First-principles data

Ni2RhSe2 (P-1) was studied in r²SCAN, where its mean net atomic charge of Ni from Bader analysis equals 0.32 e, its mean net atomic charge of Rh from Bader analysis equals -0.01 e and its mean net atomic charge of Se from Bader analysis equals -0.32 e.

Within r²SCAN+rVV10, Ca₃Y₃MgSe₈ (R3̄m, #166) is found to have a ρλ figure of merit along the worst transport axis of 44.8 ×10⁻¹⁶ Ω m².

Ta₃Mo₅ (Immm, #71) was studied in r²SCAN, where its DOS at the Fermi level equals 0.45 per eV per atom.

CsBaFe₃F₁₂ (C2/c, #15) was studied in r²SCAN+U, where its distance to the convex hull equals 2 meV atom⁻¹ and its density equals 4.09 g/cm³.

Within r²SCAN, Li2Cu2TeO6 (C2/m) is found to have a lithium phonon band centre of 309 cm⁻¹, a copper phonon band centre of 206 cm⁻¹, a tellurium phonon band centre of 248 cm⁻¹ and an oxygen phonon band centre of 448 cm⁻¹.

Within r²SCAN, Ti₁₀Sn₇ (P3̄1m, #162) is found to have an elastic stiffness C11 of 199 GPa, an elastic stiffness C12 of 76.4 GPa, an elastic stiffness C13 of 51.9 GPa, an elastic stiffness C33 of 218 GPa, an elastic stiffness C44 of 53.3 GPa and an elastic stiffness C15 of 18.9 GPa.

Within r²SCAN, Mg2Ga8Al (P4/mmm) is found to have a magnitude of the Al quadrupole coupling constant of 0.351 MHz and a highest Al NQR frequency of 0.105 MHz.

Sc₃FeSn₃ (C2/m, #12) was studied in r²SCAN, where its DOS at the Fermi level equals 0.54 per eV per atom.

Within r²SCAN+rVV10, Al₃Sc(111) in contact with AlN(112̄0) is found to have an equilibrium interface separation deq of 2.19 Å.

Within r²SCAN+rVV10 shifted to the HSE06 gap, Cs₂ZrAs₂ (Ibam, #72) is found to have a refractive index na at 589 nm of 2.67, a nb(589 nm) of 2.76 and a refractive index along the c axis at 589 nm of 1.93.

Within r²SCAN, Yb₂Pd₆In₁₃ (C2/m, #12) is found to have a ρλ figure of merit along the worst transport axis of 46.5 ×10⁻¹⁶ Ω m².

Within HSE06, K3SbO4 (P-43n) is found to have a calculated min. direct gap of 4.471 eV.

Al on Zr's site in Pb4Zr3TiO12 (P1) (site 1a at 0.14 0.69 0.37) was studied in HSE06, where its transition level (3+/1+) above Ev equals 0.47 eV, its transition level (3+/1+) below Ec equals 3.50 eV, its transition level (1+/1-) above Ev equals 0.53 eV and its transition level (1+/1-) below Ec equals 3.45 eV.

CrP₂O₇ (P2₁/c, #14) was studied in r²SCAN+U shifted to the HSE06 gap, where its static refractive index n(0) equals 1.99, its optical dielectric constant equals 3.97, its real part of the complex refractive index at 589 nm equals 2.43, its long-wavelength Δn equals 0.296, its Δn at 589 nm equals 0.709 and its direct absorption onset at α = 1 μm⁻¹ equals 2.23 eV.

La₂NiRhGe₄ (Amm2, #38) was studied in r²SCAN, where its volume equals 20.0 Å³ per atom.

KLiSn₂Br₆ (R3, #146) was studied in r²SCAN, where its calculated E_gap equals 2.78 eV.

Within r²SCAN, SrYAg₂ (Amm2, #38) is found to have a dNN(Ag–Ag) of 3.00 Å, a nearest-neighbour Y–Ag distance of 3.07 Å and a nearest-neighbour Sr–Ag distance of 3.14 Å.

Within r²SCAN + SOC, holes in LaAg(CO₃)₂ (C2/c, #15) (remark: The holes are so heavy that they may hop rather than move in bands, which the calculation assumes) is found to have a maximum PF/τ at room temperature of 8.5 ×10¹⁰ W/(m K² s), a maximum PF/τ at 600 K of 5.8 ×10¹⁰ W/(m K² s) and a maximum PF/τ at 900 K of 4.2 ×10¹⁰ W/(m K² s).

Within r²SCAN, RbBiO₂ (C2/c, #15) is found to have a calculated minimum vertical band gap in the presence of SOC of 2.36 eV.

Within r²SCAN, Ce₂AcUS₈ (Pmmm, #47) is found to have a mh* (∥ a) of 1.2 m_e, a hole mass parallel to the c-axis of 1.9 m_e and a hole effective mass along the b axis of 2.5 m_e.

Fe2CoGaN (P4/mmm) was studied in r²SCAN + SOC, where its magneto-crystalline anisotropy energy E_MCA equals -0.067 meV per magnetic atom and its spin magnetization equals 1.17 T.

C₄H₁₀Cl₂N₁₀Zn (C2/c, #15) (P = 12 GPa) was studied in r²SCAN+rVV10, where its lattice parameter a equals 11.61 Å, its lattice constant b equals 8.571 Å, its unit cell dimension c equals 9.963 Å, its density equals 2.566 g/cm³, its nearest-neighbor distance averaged over all atoms equals 1.237 Å and its shortest bond length from Zn to its first coordination sphere equals 1.942 Å. Experiment gives C4H10Cl2N10Zn (C2/c) a = 13.358, b = 9.694, c = 10.999 Å (single crystal, 120 K, single-crystal X-ray diffraction, on the paper's own axes).

Ba₂IrPt₃Sb₄ (P4̄m2, #115) was studied in r²SCAN, where its spectral reflectance R(λ) at 450 nm equals 37 %, its spectral reflectance R(λ) at 550 nm equals 45 %, its spectral reflectance R(λ) at 633 nm equals 50 % and its spectral reflectance R(λ) at 650 nm equals 51 %.

TiZr₂S₂Se₄ (C2/m, #12) (biaxial ε∥ = +1.5%, (010) plane) was studied in r²SCAN+D3(BJ), where its wavenumber of the lowest-lying optical phonon at the Brillouin zone centre (negative if imaginary) equals -35.30 cm⁻¹.